Calculated properties

Calculations on Al3Ni2CoRu2 [R3m] with r2SCAN meta-GGA yield a cell parameter a of 4.123 Å and a length of lattice vector c of 20.21 Å.

Calculations on a Co-for-Pd substitution in PdCaSi [P21/c] (1 of 8 replaced) with r2SCAN meta-GGA yield a cell parameter a of 5.928 Å, a lattice parameter b of 5.800 Å, a length of lattice vector c of 7.670 Å, a ⟨d⟩ from the doped site to its 3 NNs of 2.241 Å and a relative variation of the volume per atom of -0.171 %.

With HSE06 hybrid DFT, we obtain for AlIn3Sc2N6 [P3m1] a cell parameter a of 3.186 Å, a length of lattice vector c of 15.59 Å, a density of 6.609 g/cm3, a ⟨dNN⟩ of 2.229 Å, a minimum first-shell coordination distance d_min of Al of 2.142 Å and a longest Al bond length in the first coordination shell of 2.143 Å.

As measured, ZrBa2S4 (I4/mmm) has a = 4.854, c = 15.911 Å (single crystal, 100 K, single-crystal X-ray diffraction). Calculations on Ruddlesden-Popper ZrBa2S4 with r2SCAN-L yield a cell parameter a of 4.971 Å and a length of lattice vector c of 15.764 Å.

With r2SCAN meta-GGA, we obtain for Al2CrTa3C2 [P3m1] (+3% (0001) biaxial strain) a cell parameter a of 3.127 Å, a length of lattice vector c of 13.19 Å, a density of 10.00 g/cm3, a ⟨dNN⟩ of 2.287 Å, a minimum first-shell coordination distance d_min of Cr of 2.024 Å and a longest Cr bond length in the first coordination shell of 2.024 Å.

With r2SCAN meta-GGA, we obtain for Nb5BaO8 [P4/m] a cell parameter a of 6.623 Å, a length of lattice vector c of 4.119 Å, a density of 6.709 g/cm3, a ⟨dNN⟩ of 2.131 Å, a minimum first-shell coordination distance d_min of O of 2.062 Å and a longest O bond length in the first coordination shell of 2.160 Å.

With DFT (PBEsol), we obtain for a Mn-for-Ni substitution in NiRh2YB [P2/m] (1 of 6 replaced) a cell parameter a of 3.970 Å, a lattice parameter b of 4.157 Å, a length of lattice vector c of 4.158 Å, a ⟨d⟩ from the doped site to its 2 NNs of 2.004 Å and a relative variation of the volume per atom of 0.600 %.

Calculations on TiCl4 [P21/c] with LAK yield a cell parameter a of 9.574 Å, a lattice parameter b of 6.398 Å, a length of lattice vector c of 9.587 Å and a ∠(a, c) of 102.01 degrees.

With r2SCAN meta-GGA, we obtain for a N-for-O substitution (next to 4 Zn) in ordered Mg0.125Zn0.875O [I-42m] (1 of 16 replaced) a cell parameter a of 4.523 Å, a length of lattice vector c of 18.43 Å, a ⟨d⟩ from the doped site to its 4 NNs of 1.936 Å and a relative variation of the volume per atom of -0.102 %.

With DFT (PBEsol), we obtain for CrCs4SiBr12 [R-3m] a cell parameter a of 7.455 Å, a length of lattice vector c of 36.61 Å, a density of 4.440 g/cm3 and a ⟨dNN⟩ of 2.717 Å.

Experimentally, TaTlS3 (Pnma) has a = 9.228, b = 3.503, c = 14.209 Å (diffraction, on the paper's own axes). With PBE0, we obtain for TaTlS3 [Pnma] a cell parameter a of 9.447 Å, a lattice parameter b of 3.517 Å and a length of lattice vector c of 14.530 Å.

In experiments on TaGa3Sr3Si2O14 (P321), a = 8.293, c = 5.077 Å (single crystal, single-crystal X-ray diffraction). Calculations on langasite-type TaGa3Sr3Si2O14 with PBE0 yield a cell parameter a of 8.322 Å and a length of lattice vector c of 5.077 Å.